formula & symmetry & system & experimental value & method & remark & result \\
\hline
Bi2Hf5N4 & No. 164 & - & - & r2SCAN+rVV10 & - & density 13.15 g/cm³; energy above competing phases 67 meV/atom; cohesive energy 6.70 eV/atom; states at Fermi level 0.32 per eV per atom \\
AgGaP2Se6 & No. 61 & - & - & r2SCAN+rVV10 & - & field gradient Vzz (Ag) 9.48 ×10²¹ V/m²; field gradient's asymmetry (Ag) 0.27; field gradient Vzz (Ga) -2.66 ×10²¹ V/m²; field gradient's asymmetry (Ga) 0.74; quadrupole coupling size (Ga) 11.0 MHz; highest NQR line (Ga) 5.97 MHz \\
Cu5Zn3FeS9 & No. 157 & - & - & r²SCAN & - & largest atomic moment 3.41 μB; magnetisation 0.13 T; size of the spin polarisation at Fermi level 20 %; lead of parallel spins over the best other order 6 meV per magnetic atom \\
Fe5Co3Ni2 & No. 166 & - & - & r²SCAN & - & shear modulus 64 GPa; Young's modulus 172 GPa \\
ScZrTe4 & No. 10 & - & - & r2SCAN+rVV10 & - & unscreened plasma energy of free electrons 3.31 eV; least unscreened plasma energy over polarisations 2.66 eV; lowest plasmon 16.83 eV; sunlight absorbed by an opaque piece 59 %; daylight through a 10 nm film 45 %; width of hyperbolic range 0.00 eV \\
HfTeO5 & No. 15 & at a temperature of 600 K & - & r²SCAN & - & lattice thermal conductivity 6.2 W/(m K); isotopically pure lattice thermal conductivity 6.2 W/(m K); lattice thermal conductivity in 100 nm grains 5.0 W/(m K); lattice thermal diffusivity 2.0 mm²/s; isochoric heat capacity 3.02 MJ/(m³ K); heat capacity weighted anharmonic linewidth percent of frequency 3.4 \\
γ-zinc phosphate & No. 14 & - & - & r²SCAN & - & highest mode slope 5.5 cm-1/GPa; highest mode Gruneisen parameter 0.36; least Gruneisen parameter of modes from 50 cm-1 -0.9; bulk modulus 74 GPa \\
Ba2Sc2Te5 & No. 62 & - & - & r²SCAN & - & net moment 0.00 μB/atom \\
Y3Mg3RhCuGa & No. 174 & - & - & r²SCAN & - & resistivity times mean free path along worst axis 26.9 ×10⁻¹⁶ Ω m² \\
ZrPdAs2 & P4/nmm & - & - & r²SCAN & - & permittivity at 633 nm (ε1) -5.1; permittivity at 633 nm (ε2) 21 \\
KAgVBr6 & No. 5 & - & - & HSE & - & sizes of the largest moments within atomic spheres (V) 1.82 μB; sizes of the largest moments within atomic spheres (Ag) 0.32 μB; sizes of the largest moments within atomic spheres (Br) 0.15 μB \\
La21Fe8C12Sb7 & No. 225 & - & - & r²SCAN & - & shear modulus 40 GPa; Young's modulus 100 GPa \\
patronite VS4 & C2/c & - & volume = 20.99 Å³/atom (diffraction) & r2SCAN+rVV10 & - & volume 21.0 Å³/atom \\
TiAuGa & No. 216 & - & - & r²SCAN & - & energy above hull 17 meV/atom; cohesive energy 4.12 eV/atom; density 9.44 g/cm³; formation energy with spin-orbit coupling -0.518 eV/atom \\
KCdB3O6 & C2/c & - & - & r²SCAN & without LO-TO splitting & top optical phonon 1541 cm-1 \\
Pd2CuZn3 & No. 164 & - & - & r²SCAN & - & states at the Fermi level 0.29 per eV per atom \\
NiCuZn & No. 107 & - & - & r²SCAN & - & width of hyperbolic range 0.00 eV; mean interband ε2 from 800 to 2500 nm 31 \\
InCr2F6 & C2 & at 300 K & - & r2SCAN+U & - & median free path (heat carriers) 2.5 nm; median speed (heat carriers) 1.5 km/s; median lifetime (heat carriers) 2.1 ps \\
Ba4TiSb4 & P42/nmc & - & - & r2SCAN+rVV10 shifted to the HSE06 gap & - & refractive index at long wavelengths 3.13; electronic permittivity 9.78; refractive index at 589 nm 3.15; birefringence at long wavelengths 0.140; birefringence at 589 nm 0.309; onset of direct absorption at 1 per μm 1.14 eV \\
Cu8Zn2Al & No. 12 & - & - & r²SCAN & - & wavelength (dip in reflectance) 470 nm; reflectance (dip in reflectance) 39 % \\
BaSrAs2 & No. 189 & - & - & r2SCAN+rVV10 & - & energy above hull 3 meV/atom; cohesive energy 3.87 eV/atom; density 4.69 g/cm³ \\
Nb4Cr2Si5 & No. 72 & neutral vacancy on the Cr sublattice, under chromium-rich conditions & - & r²SCAN & - & defect formation energy 1.34 eV \\
ZnTe & F-43m & (110) surface & surface ionisation energy = 5.75 eV ((110) face) & r²SCAN & - & surface ionization energy 5.40 eV \\
ScZr2Ru5B2 & No. 127 & - & - & r²SCAN & - & states at the Fermi level 0.62 per eV per atom \\